Computed values

DFT (PBEsol) gives InAl₂N₃ (I4̄m2, No. 119) a lowest optical phonon at the zone centre (negative if imaginary) of 156.6 cm⁻¹, a mean lattice thermal conductivity at 300 K of 90.07 W/(m K), a lattice thermal conductivity across the c axis at 300 K of 110.0 W/(m K) and a mean lattice thermal conductivity at 300 K with a single isotope of each element of 90.64 W/(m K).
r2SCAN meta-GGA predicts that PdAuSnSb (P3m1, No. 156) has a lowest optical phonon at the zone centre (negative if imaginary) of 61.90 cm⁻¹.
PET-MAD-S 1.6 (machine-learned potential) predicts that NbTiN₂ (R3m, No. 160) has a lowest optical phonon at the zone centre (negative if imaginary) of 122.7 cm⁻¹.
RPBE gives AuCd (P6₃/mmc, No. 194) a lowest optical phonon at the zone centre (negative if imaginary) of 78.70 cm⁻¹.
DFT (PBEsol) predicts that Ti₂Cd (I4/mmm, No. 139) has a lowest optical phonon at the zone centre (negative if imaginary) of 107.9 cm⁻¹, a resistivity from phonons at 300 K (in the basal plane) of 35.36 μΩ cm, a resistivity from phonons at 300 K (along c) of 37.23 μΩ cm, an electron-phonon coupling constant λ of 0.411 and an electrons' mean free path at 300 K of 6.724 nm.
DFT (PBEsol) gives CaCN2 (R-3m) (+3% uniaxial strain along [0001]) a lowest optical phonon at the zone centre (negative if imaginary) of 238.0 cm⁻¹, a mean lattice thermal conductivity at 300 K of 19.20 W/(m K), a lattice thermal conductivity across the c axis at 300 K of 17.66 W/(m K), a lattice thermal conductivity along the c axis at 300 K of 22.30 W/(m K) and a mean lattice thermal conductivity at 300 K with a single isotope of each element of 19.51 W/(m K).
PET-OMAD-S (machine-learned potential) gives ordered Sn₀.₅Ge₀.₅Se₀.₇₅Te₀.₂₅ (P4/mmm, No. 123) a lowest optical phonon at the zone centre (negative if imaginary) of -110.0 cm⁻¹.
MACE-MPA-0 (machine-learned potential) predicts that TiTaNbC₃ (I4mm, No. 107) has a lowest optical phonon at the zone centre (negative if imaginary) of 144.5 cm⁻¹.
PET-MAD-S 1.6+D3(BJ) (machine-learned potential) gives TiSiC2 (R3m) (-1% biaxial strain in the (0001) plane) a lowest optical phonon at the zone centre (negative if imaginary) of 192.1 cm⁻¹, a mean lattice thermal conductivity at 300 K of 166.6 W/(m K), a lattice thermal conductivity across the c axis at 300 K of 189.1 W/(m K), a lattice thermal conductivity along the c axis at 300 K of 121.8 W/(m K) and a mean lattice thermal conductivity at 300 K with a single isotope of each element of 192.5 W/(m K).
PET-OMAD-S (machine-learned potential) predicts that zinc-blende BeS (F4̄3m, No. 216) (+3% uniaxial strain along [111], other dimensions held) has a lowest optical phonon at the zone centre (negative if imaginary) of 535.2 cm⁻¹.
SevenNet-0 (machine-learned potential) predicts that SnZnO2 (I-42d) has a lowest optical phonon at the zone centre (negative if imaginary) of -187.2 cm⁻¹.
PET-OMAD-S (machine-learned potential) gives Mo2CSi (P-6m2) a lowest optical phonon at the zone centre (negative if imaginary) of 198.2 cm⁻¹.
PET-OMat-S (machine-learned potential) predicts that Sr₂AgAuP₂ (P6̄m2, No. 187) has a lowest optical phonon at the zone centre (negative if imaginary) of 61.58 cm⁻¹.
DFT (PBE) predicts that MgGeN₂ (R3m, No. 160) (at 15 GPa) has a lowest optical phonon at the zone centre (negative if imaginary) of 140.3 cm⁻¹.
DFT (PBEsol) predicts that rock-salt PbSe (Fm-3m) (+0.75% biaxial strain in the (001) plane) has a lowest optical phonon at the zone centre (negative if imaginary) of 38.28 cm⁻¹, a mean lattice thermal conductivity at 300 K of 1.500 W/(m K), a lattice thermal conductivity across the c axis at 300 K of 1.419 W/(m K) and a mean lattice thermal conductivity at 300 K with a single isotope of each element of 1.506 W/(m K). As measured, unstrained PbSe (Fm-3m) has a thermal conductivity of 2 W/(m K) (300 K) and a thermal conductivity of 1.7 W/(m K) (lattice part, approximate).
DFT (PBEsol) gives CsCl-type MgY (+2.4% uniaxial strain along [110], other dimensions held) a lowest optical phonon at the zone centre (negative if imaginary) of 212.6 cm⁻¹, an electron-phonon coupling constant λ of 0.511 and an electrons' mean free path at 300 K of 2.759 nm.
PET-OMat-S (machine-learned potential) gives Co2VSi (Fm-3m) (on the lattice of Co2FeSi) a lowest optical phonon at the zone centre (negative if imaginary) of 201.3 cm⁻¹.
MACE-MPA-0 (machine-learned potential) predicts that TiAgGa2 (P3m1) has a lowest optical phonon at the zone centre (negative if imaginary) of 47.20 cm⁻¹.
SevenNet-0 (machine-learned potential) predicts that ScInAlN₃ (P3m1, No. 156) has a lowest optical phonon at the zone centre (negative if imaginary) of 110.0 cm⁻¹.
DFT (PBEsol) gives hcp Mg (P63/mmc) (+1% biaxial strain in the (0001) plane) a lowest optical phonon at the zone centre (negative if imaginary) of 129.2 cm⁻¹, a resistivity from phonons at 300 K (in the basal plane) of 4.136 μΩ cm, a resistivity from phonons at 300 K (along c) of 3.696 μΩ cm, an electron-phonon coupling constant λ of 0.252 and an electrons' mean free path at 300 K of 25.20 nm. Measurements on unstrained Mg (P63/mmc) find a resistivity of 3.94 μΩ cm (single crystal, along c, 300 K) and an electron–phonon coupling constant of 0.35 (recommended thermodynamic lambda). Measurements on unstrained Mg (hcp, P63/mmc) find a resistivity of 4.53 μΩ cm (single crystal, in the basal plane).
DFT (PBEsol) predicts that hexagonal Li₃P (+2% biaxial strain in the (0001) plane) has a lowest optical phonon at the zone centre (negative if imaginary) of 127.0 cm⁻¹.
WC predicts that wurtzite ZnO (P6₃mc, No. 186) has a lowest optical phonon at the zone centre (negative if imaginary) of 53.97 cm⁻¹.
PET-OMat-S (machine-learned potential) predicts that Zr₂TaWN₂ (P4mm, No. 99) has a lowest optical phonon at the zone centre (negative if imaginary) of 64.57 cm⁻¹.
r2SCAN meta-GGA predicts that Ti₂NbCN₂ (I4/mmm, No. 139) has a lowest optical phonon at the zone centre (negative if imaginary) of 209.4 cm⁻¹.